Computed values

Q: What does DFT-HSE06 give for Al vacancy in ZnAl2O4 spinel in Fd-3m?
A: The emission FWHM at room temperature for electron capture in charge state -2 is 0.73 eV.

Task: estimate the DFT-r2SCAN result for Rb2CdZn3F12 in R-3m.
Answer: ΔHf -2.41 eV atom⁻¹

Task: estimate the r2SCAN with HSE06 band edges result for substitutional sodium on the calcium site (NaCa) in triclinic Ca2(Se2O5)(SeO3) in P-1 (2i site at (0.21, 0.34, 0.04), under the growth conditions most favorable for the defect).
Answer: formation energy with the Fermi level at midgap -0.15 eV

Q: What does PET-MAD-S 1.6 (machine-learned potential) give for α′-Ag3In in Pm-3m (+3.38% shear strain between [001] and [110])?
A: The wavenumber of the lowest-lying optical phonon at the Brillouin zone centre (negative if imaginary) is 90.64 cm-1.

Task: estimate the DFT-r2SCAN result for tetragonal Mg4HfPd5 in P4/mmm.
Answer: density of states at the Fermi energy including spin-orbit interaction 0.45 per eV per atom

Task: estimate the r2SCAN+rVV10 result for cubic SiC2N4 (111) grown on rhombohedral Al2O3 (0001).
Answer: shortest interatomic distance across the interface 1.64 Å

Task: estimate the phonons at Γ and the response to a field (r2SCAN) result for orthorhombic IrGaSi in Aea2 (temperature: 900, bands: hse06, carriers: electrons, doping: 19).
Answer: total (electronic + ionic) dielectric constant passed to AMSET 34.2 and effective polar optical phonon energy 35 meV

Q: What does DFT-r2SCAN give for Ni4CuSn in C2/m?
A: The density of states at the Fermi energy including spin-orbit interaction is 0.71 per eV per atom.

Q: What does DFT-HSE06 give for tetragonal KSn2Cl5 in I4/mcm?
A: The computed band-gap energy is 3.74 eV.

Q: What does r2SCAN+rVV10 with HSE06 band edges give for the trigonal AlPO4 (0001)/tetragonal Ca3BN3 (110) interface?
A: The valence-band offset (AlPO4 minus Ca3BN3) is -5.30 eV and the conduction-band offset (AlPO4 minus Ca3BN3) is 1.25 eV.

Q: What does DFT-HSE06 give for Sb on Sn's site in MgIn2SnAs4 in I-42m?
A: The trap level Et − Ev (0/1+) is 0.92 eV and the trap depth Ec − Et (0/1+) is 0.00 eV.

Task: estimate the DFT-r2SCAN result for NbCr4Al8 in I4/mmm.
Answer: volume 15.0 Å^3/atom

Task: estimate the r2SCAN+D3(BJ) result for monoclinic ordered GaTe0.625Se0.375 in Pm.
Answer: mean interatomic distance between selenium and its 3 nearest neighbouring atoms 2.495 Å

Q: What does DFT-HSE06 give for tetragonal CuHfP2 in P4/nmm (remark: doubtful: it includes the strain energy of another functional's geometry)?
A: The ΔHf is -0.78 eV atom⁻¹.

Task: estimate the DFT-r2SCAN result for orthorhombic AgBiZnO4 in Imma.
Answer: CIE L* 49, CIELAB a* 0.00, colour coordinate b* 15 and C* 15

Q: What does r2SCAN with HSE06 band edges give for substitutional aluminum on the zinc site (AlZn) in monoclinic ZnZrNb2O8 in P2 (optimal growth conditions for forming the defect) (remark: further charges may be stable)?
A: The defect formation energy at the valence band maximum (q = +1) is -3.52 eV.

Task: estimate the DFT-HSE06 result for Li substituting for Mg in MgPd3O6 in Cmmm (1 in 4) (remark: doubtful).
Answer: computed largest gap near EF 1.498 eV, total magnetic moment per cell 0.000 Bohr magnetons and largest local magnetic moment (spin contribution) 0.000 Bohr magnetons

Q: What does DFT-HSE06 give for orthorhombic CrO2 in Pnma?
A: The magnitude of the largest Cr magnetic moment within atomic spheres is 1.79 Bohr magnetons and the magnitude of the largest O magnetic moment within atomic spheres is 0.11 Bohr magnetons.

Q: What does DFT-r2SCAN give for PbZnSe2 in I-42d (remark: doubtful: it relaxed to a cell whose proportions differ from the given one's by over 8%)?
A: The electron effective mass m* is 0.42 mₑ.

Task: estimate the DFT-r2SCAN result for a (010) slab of monoclinic Cu2CdSnSeS3 in Cm (outermost layer CuS, subsurface CdSnSeS).
Answer: outward displacement of the outermost Cu atoms relative to the slab centre -0.61 Å and outward displacement of the outermost S atoms relative to the slab centre 0.28 Å

Measurements on Tb(OH)2Cl (P21/m) find a volume of 11.88 Å³/atom (140 K, diffraction).
Task: estimate the DFT-r2SCAN result for Tb(OH)2Cl in P21/m.
Answer: volume 11.9 Å^3/atom

Q: What does r2SCAN with HSE06 band edges give for CdZnTe2 (110) contacted by ZrGe2 (remark: this method failed a lab check: a barrier's change between two contacts on one III–V crystal; this method failed a lab check: a barrier's change between two nitrides or other such compounds on Si or Ge)?
A: The electron injection barrier is 0.53 eV and the hole injection barrier is 0.95 eV.

Task: estimate the DFT-r2SCAN result for Ta5NbMo4 in P4/mmm.
Answer: shear modulus of elasticity 63.1 GPa, Young modulus 173 GPa, Poisson ratio 0.37, density 13.6 g/cm^3, modulus of hydrostatic compression 225 GPa and universal elastic anisotropy (AU) 0.49

Task: estimate the r2SCAN+rVV10 result for orthorhombic FrRbSb3 in Fmmm.
Answer: E_above_hull 24 meV/atom, density 4.92 g/cm^3 and heat of formation with spin-orbit effects included -0.457 eV atom⁻¹

Q: What does DFT-r2SCAN give for tetragonal Sr2Ag4Ga3Sn in P-4m2?
A: The number of electrons in occupied 4d states per Ag atom is 9.8, the band center ε_4d − EF of occupied Ag states is -5.26 eV, the number of electrons in occupied 4s states per Ga atom is 1.5, the band center ε_4s − EF of occupied Ga states is -6.19 eV, the number of electrons in occupied 4p states per Ga atom is 2.6 and the band center ε_4p − EF of occupied Ga states is -2.33 eV.

Task: estimate the DFT-r2SCAN result for orthorhombic Nb3V3Sb2 in Pmm2.
Answer: density of states at the Fermi energy including spin-orbit interaction 0.37 per eV per atom

Q: What does DFT-r2SCAN give for monoclinic La8RhPt2 in C2/m?
A: The magnetization M is 0.10 μB/atom.

Task: estimate the r2SCAN+rVV10 result for Ba2AgAsSe in P63/mmc.
Answer: ΔHf -1.52 eV atom⁻¹

Q: What does r2SCAN+U give for cubic SrNi3Ti4O12 in Im-3?
A: The asymmetry parameter of the electric field gradient at Ti is 0.00, the Ti quadrupolar coupling magnitude is 0.599 MHz, the highest nuclear quadrupole resonance frequency of titanium is 0.128 MHz, the oxygen electric field gradient (Vzz) is -2.35 ×10²¹ V/m², the asymmetry parameter of the electric field gradient at O is 0.35 and the O quadrupolar coupling magnitude is 1.45 MHz.

Experimentally, Au on Ga2O3 (β) has a Schottky barrier for electrons of 1.97 eV (single crystal, (010) face, 300 K, inhomogeneous barrier, C-V).
Task: estimate the r2SCAN+rVV10 with HSE06 band edges result for Au(111) on Ga2O3(010) (β-gallia structure).
Answer: electron injection barrier 1.78 eV

Q: What does DFT-r2SCAN give for monoclinic K2TaH7 in C2/c?
A: The atomization energy per atom with SOC is 2.87 eV atom⁻¹.

Task: estimate the DFT-HSE06 result for Ni9O10 in P-1.
Answer: high-frequency dielectric constant ε∞ 5.87, index of refraction (n) 2.42, birefringence magnitude 0.184, normal-incidence reflectance below the band gap 0.173 and clamped-ion polarisability 26.4 Å³ per formula unit